Task: estimate the AFQMC on the volume (with the RPA's size correction) result for antiperovskite Li$_{3}$OBr (Pm-3m).
Answer: B$_{0}$ (AFQMC) 50.5 GPa, AFQMC equilibrium volume 12.29 Å3/atom and AFQMC volume correction -0.5 %
Measurements on it find a volume of 13.35 Å³/atom (diffraction).